Ne (Im-3m, no. 229) by r2SCAN+D3(BJ) (remark: doubtful: two programs disagree under rVV10) → cell volume per atom 17.7 Å³/atom
CaRh3InGe (P-6m2, no. 187) by MS-PBEl → cell volume per atom 18.6 Å³/atom
LaYBi2 (R-3m, no. 166), -1% biaxial strain in the (10-10) plane by PBEsol → cell volume per atom 32.4 Å³/atom
CdZn2O3 (Cc, no. 9) by B3LYP → cell volume per atom 13.6 Å³/atom
half-Heusler TaPtGa by PBEsol → cell volume per atom 17.9 Å³/atom
RhPd6Cu (P4/mmm, no. 123) by r2SCAN → cell volume per atom 14.5 Å³/atom
PdCd (Pmma, no. 51) by PET-OMAD-S (machine-learned potential) → cell volume per atom 16.5 Å³/atom [measured: PdCd (P4/mmm): volume = 16.64 Å³/atom (diffraction)]
Y6PdSb2 (P-62m, no. 189) by r2SCAN+rVV10 → cell volume per atom 27.4 Å³/atom